Simulation summary

- Sr3CaGa (P42/mnm, #136): DFT-r2SCAN enthalpy of formation -0.18 eV atom⁻¹
- Mn2FePtNi8 (Cm, #8), (100) biaxial strain, ε = +0.8%: HISS magnetization M 1.44 Bohr magnetons per atom
- BaAg2SiTeS3 (P1, #1): r2SCAN+rVV10 Vzz at the Ba nucleus -3.61 ×10²¹ V/m², ηQ(Ba) 0.85, modulus of the barium nuclear quadrupole coupling e²Qq/h 20.6 MHz, highest Ba NQR frequency 11.4 MHz, Vzz at the Si nucleus 1.55 ×10²¹ V/m², ηQ(Si) 0.55
- MgTi(BO3)2 (R-3, #148), temperature: 300, grain: 20: DFT-HSE06 lattice thermal conductivity along the c axis at room temperature (BTE, HSE06) 8.52 W/mK
- GaAl2P3 (Imm2, #44), uniaxial strain ∥ [100]: +2%, transverse dimensions constant: DFT-PBEsol lowest optical-branch frequency at the BZ center (negative for an imaginary mode) 112.1 1/cm, ε∞ (isotropic average) 9.118, n∞ (orientational average) 3.020
- CaCd3(CO3)4 (R32): DFT-r2SCAN C–O nearest-neighbor distance 1.28 Å, Cd–O nearest-neighbor distance 2.25 Å, Ca–O nearest-neighbor distance 2.43 Å
- CaBe2Ge2-type YIr2Si2: DFT-r2SCAN enthalpy of formation -1.15 eV atom⁻¹
- C14H16MnN2O6 (P21/c, #14): r2SCAN+rVV10 Curie point 0.23 K, magnetic transition temperature (MFA) 0.76 K, Weiss constant θ 0.76 K, bandwidth of spin-wave excitations 0.20 meV
- Na2HfSi2O7 (P-1, #2), sodium vacancy, 2i site at (0.24, 0.39, 0.11): r2SCAN with HSE06 band edges (remark: further charges may be stable) free-to-bound emission linewidth at room temperature (electron capture in charge state 0) 0.84 eV
- ZnGePSb (Cc, #9): MACE-MPA-0 (machine-learned potential) mean atomic volume 24.4 A^3/atom
- BaCu2Ga (Pmmn, #59): DFT-r2SCAN mean atomic volume 22.4 A^3/atom
- AuGe(PO4)2 (C2/m, #12): DFT-r2SCAN electron DOS mass mde 5.4 mₑ, conduction band effective density of states Nc at room temperature 3.1e+20 per cm³, E(next same-spin CB) − E(lowest CB) 3.11 eV, mh* 3.5 mₑ, DOS effective mass m*_DOS (holes) 3.8 mₑ, valence band effective density of states Nv at room temperature 1.8e+20 per cm³
- BaSrAs2 (P-62m, #189), T = 300 K: r2SCAN+rVV10 size of cubic forces relative to harmonic forces in per cent for classical thermal motion 22, four-phonon percentage of the total scattering rate of heat-carrying phonons 7, tunnelling contribution as a percentage of thermal conductivity 5
- L12 NiPt3 (Pm-3m, #221): DFT-r2SCAN mean atomic volume 14.3 A^3/atom
- Cd3O2S (Cc, #9): DFT-r2SCAN percent expansion of the a axis for 1% volume expansion 0.36, axial strain εb (%) at a volume strain of 1% 0.27, percent c-axis strain at 1% volumetric strain 0.40
- LiAl5S8 (F-43m, #216): r2SCAN shifted to the HSE06 gap absorption threshold for vertical transitions at α = 10 μm⁻¹ 5.02 eV, 589 nm absorption coefficient due to k-conserving transitions 0.00 per μm, limiting efficiency of a 0.5-micrometre-thick solar cell based on the direct absorption spectrum 0.7 %
- KPbNpCl6 (P-31c): r2SCAN+rVV10 mean atomic volume 32.8 A^3/atom
- MgCo2S4 (Fd-3m): DFT-HSE06 high-frequency dielectric constant ε∞ 8.40, optical refractive index 2.90, refractive index anisotropy (Δn) 0.000, reflectance in the transparent region below the gap 0.237, electronic polarisability 19.7 Å³ per formula unit
- CdAl2SiN4 (I-42m, #121), at p = 10 GPa: DFT-r2SCAN lowest optical-branch frequency at the BZ center (negative for an imaginary mode) 188.5 1/cm
- HfSe2(0001)/monoclinic BiVO4(110) heterostructure: r2SCAN+rVV10 with HSE06 band edges valence band offset of HfSe2 with respect to BiVO4 0.653 eV, conduction band offset of HfSe2 with respect to BiVO4 -1.49 eV
- lithium indium tungstate (C2/c, #15): r2SCAN+SOC VB spin splitting 0.00 meV, valence-band spin-splitting coefficient α 0.00 eV Å, spin splitting ΔCB 0.00 meV, k-linear conduction-band spin-splitting coefficient 0.00 eV Å
- SrCuH3 (Cmc21, #36): DFT-r2SCAN 3d orbital population per Cu atom (occupied states) 9.8, Cu 3d-band center vs. VBM (occupied states) -2.70 eV, 1s orbital population per H atom (occupied states) 1.5, H 1s-band center vs. VBM (occupied states) -4.21 eV
- BaPdAg2 (Cmcm, #63): DFT-r2SCAN mean Bader charge on barium atoms 1.26 e, mean Bader charge on palladium atoms -0.58 e, mean Bader charge on silver atoms -0.34 e
- lead metastannate (C2/m, #12), (001) biaxial strain, ε = -1.5%: DFT-HSE06 calculated band-gap energy 2.94 eV; vs experiment: unstrained PbSnO3 (Fd-3m): band gap = 2.8 eV (powder, UV-vis diffuse reflectance)
- In4Ga2As3Sb3 (P3m1, #156), under uniaxial strain of +0.5% in the [1-100] direction: DFT-HSE06 calculated band-gap energy 0.00 eV
- YCrTiO6 (Cc, #9): r2SCAN+U me* 13.00 mₑ
- Sc2Ti2Ge2C (I4/mmm, #139): DFT-r2SCAN optical dielectric constant (real part, 633 nm) 7.2, imaginary relative permittivity (2nk) at 633 nm 17
- Li4Ba (P63/mmc): DFT-r2SCAN (remark: metallic, and in good metals electrons carry most of the heat) electronic thermal conductivity from the Wiedemann–Franz law at room temperature 15 W/mK, B/G 2.08, longitudinal sound velocity 3.24 km/s, shear wave velocity 1.76 km/s, Debye velocity 1.96 km/s, TD 186 K, minimum lattice thermal conductivity κ_min 0.38 W/mK
- Ir2NiCuAl2 (P4mm, #99), under uniaxial strain of -1.2% in the [110] direction: DFT-r2SCAN DOS within ~0.4 eV of EF 0.493 states/eV per atom, E(ε) − E(0) 1.818 meV atom⁻¹, uniaxial stress σ (positive in tension) -3.678 GPa
- CaTiSi2O7 (C2, #5): DFT-r2SCAN bulk modulus B 159 GPa
- SiGe7 (P-4m2, #115): SCAN mean atomic volume 22.4 A^3/atom
- RbGeVSe3 (P21/m): r2SCAN+SOC μ_orb of V (spins ∥ b) -0.018 μ_B